- SrCrF₅ [C2/c, No. 15]: DFT-HSE06 calculated band gap 5.07 eV
- Ga₂AlN₂Sb [P3m1, No. 156]: LDA (VWN) calculated band gap 0.00 eV
- SnW(PO₄)₂ [C2/m, No. 12]: DFT-HSE06 calculated band gap 1.82 eV
- ZrAgAl₂ [P4/mmm, No. 123], constrained to the ZrCuAl₂ lattice: DFT-HSE06 calculated band gap 0.00 eV
- CaGa₂Cl₈ [C2/m, No. 12]: DFT-HSE06 calculated band gap 5.63 eV
- CoPd₅ [Cmmm, No. 65], external pressure of 5 GPa: r²SCAN-L calculated band gap 0.00 eV
- TiIr₂In [I4/mmm, No. 139]: BLYP calculated band gap 0.00 eV
- SbP2O7 [P21]: DFT-HSE06 calculated band gap 1.18 eV
- NaLi₂Ti₃H₃F₁₈ [P1, No. 1], start: HSE06: GW (G₀W₀@HSE06) calculated band gap 9.71 eV
- wurtzite CdTe [P63mc]: GW (G₀W₀@r²SCAN) calculated band gap 1.86 eV [experimental value: CdTe (hexagonal, P63mc): optical gap = 1.41 eV (SILAR-grown polycrystalline film, 272 nm thick, grain size about 22 nm)]
- β-Sn [I41/amd]: HSE12s calculated band gap 0.00 eV [experimental value: band gap = 0 eV (a metal, no gap)]
- CdTiSeO6 [P312]: B1WC calculated band gap 3.01 eV
- InSb2Se4Br [C2/m], on the r2SCAN+rVV10 structure: DFT-HSE06 calculated band gap 1.60 eV [experimental value: band gap = 1.35 eV (UV-vis diffuse reflectance)]
- columbite-type MgV2O6 [Pbcn]: DFT-HSE06 calculated band gap 3.56 eV
- Fr₂YbBr₄ [I4/mmm, No. 139]: DFT-HSE06 calculated band gap 2.57 eV
- rock-salt HgTe [Fm3̄m, No. 225]: r²SCAN+rVV10 calculated band gap 0.00 eV [experimental value: HgTe (F-43m): band gap = 0.0 eV (300 K)]
- Zr4InC3 [P63/mmc]: DFT-PBEsol calculated band gap 0.00 eV
- ZnIr₂Te₄ [Fd3̄m, No. 227]: DFT-HSE06 calculated band gap 1.06 eV
- Zr4Ti4Ag3Au [I4mm]: DFT-HSE06 calculated band gap 0.00 eV
- BeTe [F-43m], +1% uniaxial strain along [001], other dimensions held: vdW-DF3-opt2 calculated band gap 2.01 eV [experimental value: unstrained BeTe (zincblende, F-43m): band gap = 2.7 eV]
- Cs₂TlRuCl₆ [Fm3̄m, No. 225]: DFT-HSE06 calculated band gap 2.08 eV
- ordered Rb₀.₅Li₀.₅AcS₂ [Cmcm, No. 63]: DFT-HSE06 calculated band gap 3.07 eV
- ScTiAs₂ [P4/mmm, No. 123], spin polarization neglected: DFT-r2SCAN calculated band gap 0.00 eV
- Sr₂YBiO₆ [Fm3̄m, No. 225]: DFT-r2SCAN calculated band gap 3.09 eV
- BaCuZnAs₂ [I4̄m2, No. 119]: DFT-HSE06 calculated band gap 0.00 eV
- MgTaN2 [I41/amd]: DFT-HSE06 calculated band gap 0.00 eV
- OsGaAl [I4mm, No. 107]: DFT (LDA) (remark: doubtful: the gap is so narrow that the bands may be crossed or inverted) calculated band gap 0.08 eV
- double perovskite Sr₂YSbO₆: DFT-HSE06 calculated band gap 5.78 eV
- Ba₂VO₄ [I4/mmm, No. 139]: DFT-HSE06 calculated band gap 2.69 eV
- MgTe₂ [Pnnm, No. 58], (010)-oriented surface, 7.0 Å thick layer: HISS+SOC calculated band gap 1.71 eV
- GaAl₂Te₃ [C2/m, No. 12]: DFT-HSE06 calculated band gap 1.95 eV
- BaSr₂MnBr₈ [P2/m, No. 10]: DFT-HSE06 calculated band gap 4.74 eV